{"formula": "defect chalcopyrite HgIn2Te4", "sg": "I-4", "case": "on the r2SCAN+rVV10 structure", "xc": "r2SCAN0", "calculated energy gap [eV]": 2.1, "experiment": "band gap = 0.86 eV (defect chalcopyrite, 298 K, structure assignment uncertain)"}
{"formula": "GdCu₂Ge₂", "sg": "I4/mmm", "xc": "DFT-r2SCAN", "modulus of elasticity in shear [GPa]": 61.5, "elastic modulus [GPa]": 155, "Poisson coefficient": 0.26, "D_calc [g/cm3]": 8.45, "bulk modulus [GPa]": 109, "universal anisotropy index (5G_V/GR + KV/KR − 6)": 0.10}
{"formula": "monolayer InSe on a Cu(110) electrode", "xc": "r2SCAN+rVV10", "work per unit area to rigidly separate the interface [J/m²]": 0.928, "interfacial spacing [Å]": 2.306, "WF of the contact [eV]": 4.479}
{"formula": "tetragonal yttrium tantalate", "sg": "I4₁/a", "case": "(001) face, 2 O termination above YTa, from the bulk band edges", "xc": "DFT-HSE06", "surface electron affinity (EA) [eV]": 2.5}
{"formula": "Li(100) on a Ti₆Ge₅(010) substrate", "xc": "r2SCAN+rVV10", "work of separation per unit area [J/m²]": 1.99, "shortest film–substrate distance [Å]": 2.48, "work function difference (Li minus Ti₆Ge₅) [eV]": -1.86}
{"formula": "Eu₃TiO₆", "sg": "Cmc2₁", "xc": "DFT-HSE06", "calculated energy gap [eV]": 0.0}
{"formula": "F-43m GaAs(110) on I4/mmm Ba2ZrO4(001)", "xc": "r2SCAN+rVV10 with HSE06 band edges", "valence band discontinuity ΔEv (positive if higher in GaAs) [eV]": 1.95, "conduction band discontinuity ΔEc (positive if higher in GaAs) [eV]": -1.35}
{"formula": "Al2In2GaN5", "sg": "R-3m", "xc": "DD-PBE0+SOC", "calculated energy gap [eV]": 2.8}
{"formula": "FeIn₂Te₄", "sg": "I-42m", "xc": "r2SCAN+rVV10 shifted to the HSE06 gap", "calculated absorption onset energy minus bandgap [eV]": 0.17, "photon energy at which the direct absorption coefficient reaches 10 μm⁻¹ [eV]": 2.12, "direct optical absorption coefficient α at λ = 589 nm [per μm]": 8.3, "ideal PCE at 0.5 μm absorber thickness (direct transitions only) [%]": 26.9}
{"formula": "Ti₃GaCN", "sg": "P-3m1", "xc": "DFT-r2SCAN", "avg. Bader vol. (Ti) [Å^3]": 9.0, "avg. Bader vol. (Ga) [Å^3]": 21.6, "avg. Bader vol. (C) [Å^3]": 12.6, "avg. Bader vol. (N) [Å^3]": 11.5}
{"formula": "C₂₃H₁₆", "sg": "P-1", "xc": "r2SCAN+rVV10", "formation energy from the elements [eV/atom]": 0.0}
{"formula": "K₄Ca₄AsP₃", "sg": "P-1", "xc": "DFT-PBEsol", "remark": "doubtful", "directionally averaged hole effective mass (harmonic mean) [m_0]": 1.268}
{"formula": "BaSb₂Xe₅F₂₂", "sg": "Fmmm", "case": "holes in the valence band", "xc": "r2SCAN+SOC", "remark": "The holes are so heavy that they may hop rather than move in bands, which the calculation assumes", "Seebeck coefficient (1e+18 cm⁻³ doping, 300 K) [μV/K]": 682, "Seebeck coefficient (1e+19 cm⁻³ doping, 300 K) [μV/K]": 483, "Seebeck coefficient (1e+20 cm⁻³ doping, 300 K) [μV/K]": 284, "Seebeck coefficient (1e+21 cm⁻³ doping, 300 K) [μV/K]": 69}
{"formula": "CuPdSe4", "sg": "P2/c", "xc": "DFT-r2SCAN", "interband ε2 at 3 eV": 13, "interband ε2 at 5 eV": 4.8}
{"formula": "gallium monoxide", "sg": "Imm2", "xc": "DFT-r2SCAN", "max. thickness-shear k² [%]": 4.6, "thin-film piezo coefficient e31f (max.) [C m⁻²]": 0.49, "largest energy harvesting figure of merit e31,f²/ε [GPa]": 3.8}
{"formula": "Ba₃Lu₄O₉", "sg": "R3", "case": "hydrogen interstitial (Hᵢ), in the growth that favours it most", "xc": "r2SCAN with HSE06 band edges", "defect formation energy at the valence band maximum (q = +1) [eV]": -1.54, "defect formation energy at the valence band maximum (q = -1) [eV]": 4.38}
{"formula": "Sr₂Pt₃CuGa₄", "sg": "P-4m2", "xc": "DFT-r2SCAN", "calculated band gap including spin-orbit coupling [eV]": 0.00}
{"formula": "Sc₆Rh₇Al₁₆", "sg": "Fm-3m", "xc": "DFT-r2SCAN", "remark": "without LO-TO splitting", "ω_max(Γ) [cm⁻¹]": 388}
{"formula": "La₃YSc₄O₁₂", "sg": "Pm", "xc": "r2SCAN+SOC", "valence-band spin splitting [meV]": 0.00, "VB spin-splitting coefficient α [eV Å]": 0.09, "conduction band spin-splitting energy [meV]": 0.00}
{"formula": "Cd₂SnGeAs₄", "sg": "I-4", "xc": "r2SCAN+rVV10", "surface energy γ of the lowest-energy face in its most stable termination [J/m²]": 0.69}
{"formula": "aluminum tantalate", "sg": "I4₁md", "case": "tantalum on the aluminum site (TaAl)", "xc": "DD-RSH-CAM", "(1-/2-) defect level above the top of the valence band [eV]": 4.90, "(1-/2-) defect level below the bottom of the conduction band [eV]": 0.66}
{"formula": "Tl3La2CeSe6", "sg": "C2/m", "xc": "r2SCAN+rVV10", "abs(m_spin) on Ce (SOC) [μ_B]": 1.00, "total spin moment (SOC included) [μB per formula unit]": 0.99}
{"formula": "YScNi2Ga2", "sg": "P-3m1", "xc": "DFT-r2SCAN", "CIE L*": 76, "a* (CIELAB colour)": 7, "CIELAB b*": 9, "metric chroma C*ab": 11}
{"formula": "GaAl3N4", "sg": "C2/m", "case": "-0.5% biaxial strain in the (001) plane", "xc": "DFT-PBEsol", "calculated energy gap [eV]": 3.1, "experiment": "Al0.75Ga0.25N (alloy, wurtzite, P63mc): band gap = 5.25 eV (film, 300 K, deep-UV photoluminescence)"}
{"formula": "Zr₂Ta₃Ir", "sg": "P6₃/mmc", "xc": "DFT-r2SCAN", "interband ε2 at 3 eV": 14, "interband ε2 at 5 eV": 11}
{"formula": "Nb₂MoO₈", "sg": "P1", "case": "zirconium substituting for niobium (ZrNb) (site 2 of 2), 1 in 6", "xc": "optPBE-vdW", "remark": "doubtful: it includes the strain energy of another functional's geometry", "substitution energy E_sub [eV]": 0.3}
{"formula": "Li₂PtH₄", "sg": "I4/mmm", "xc": "DFT-HSE06", "calculated energy gap [eV]": 3.0}
{"formula": "NbMnRuSn", "sg": "F-43m", "xc": "DFT-r2SCAN", "modulus of elasticity in shear [GPa]": 50.4, "elastic modulus [GPa]": 138, "Poisson coefficient": 0.37, "D_calc [g/cm3]": 9.43, "bulk modulus [GPa]": 173, "universal anisotropy index (5G_V/GR + KV/KR − 6)": 2.6}
{"formula": "strontium yttrium oxide", "sg": "Fd-3m", "case": "electrons in the conduction band", "xc": "HSE06+SOC", "Seebeck coefficient (1e+18 cm⁻³ doping, 300 K) [μV/K]": -393, "Seebeck coefficient (1e+19 cm⁻³ doping, 300 K) [μV/K]": -203, "Seebeck coefficient (1e+20 cm⁻³ doping, 300 K) [μV/K]": -63}
{"formula": "Cs₃MnO₃", "sg": "P1", "xc": "PBEsol+DMFT", "largest long-lived d-shell local moment in the paramagnetic state [μ_B]": 3.842, "largest instantaneous d-electron local moment [μ_B]": 3.936}
{"formula": "InₓGa₁₋ₓSb (x = 0.1875)/Al₀.₂₅Ga₀.₇₅As₀.₃₁₂₅Sb₀.₆₈₇₅ heterostructure (substrate: GaSb(001))", "xc": "HSE06+SOC", "conduction band discontinuity ΔEc (positive if higher in Al₀.₂₅Ga₀.₇₅As₀.₃₁₂₅Sb₀.₆₈₇₅) [eV]": 0.000219, "valence band discontinuity ΔEv (positive if higher in In₀.₁₈₇₅Ga₀.₈₁₂₅Sb) [eV]": 0.223, "calculated Eg(In₀.₁₈₇₅Ga₀.₈₁₂₅Sb) [eV]": 0.425, "calculated Eg(Al₀.₂₅Ga₀.₇₅As₀.₃₁₂₅Sb₀.₆₈₇₅) [eV]": 0.649}
{"formula": "AuGaSe₂", "sg": "C2", "xc": "Hartree-Fock", "calculated minimum direct band gap [eV]": 8.575}